First-principles data

Cd substituting for Sn in A15 Mo3Sn in Pm-3n (1 in 8) was studied in DFT (LDA), where its near-Fermi-level density of states (DOS, window half-width ≈ 0.4 eV) equals 0.579 states/eV per atom.

Within r²SCAN+rVV10 shifted to the HSE06 gap, Rb2CsBr3 in P-3m1, no. 164 is found to have a direct absorption onset at α = 1 μm⁻¹ of 5.54 eV, a calculated absorption onset relative to the band gap of 0.02 eV, a direct absorption onset at α = 10 μm⁻¹ of 6.37 eV, an absorption coefficient at 589 nm from direct transitions of 0.00 per μm and an ideal PCE at 0.5 μm absorber thickness (direct transitions only) of 0.0 %.

Within DFT-r2SCAN, Sr2CmSbO6 in P21/c, no. 14 is found to have an average volume of strontium atoms by Bader partitioning of 16.8 Å³, an average Bader volume of Cm of 16.8 Å³, an average volume of antimony atoms by Bader partitioning of 9.0 Å³ and an average volume of oxygen atoms by Bader partitioning of 14.5 Å³.

Measurements on In0.5Ga0.5N (alloy, wurtzite, P63mc) find a band gap of 1.75 eV (film, 295 K, optical absorption). Within r²SCANh, ordered In0.5Ga0.5N in P3m1, no. 156 (ε = -3% along [0001], all other strain components zero) is found to have a calculated bandgap of 1.58 eV.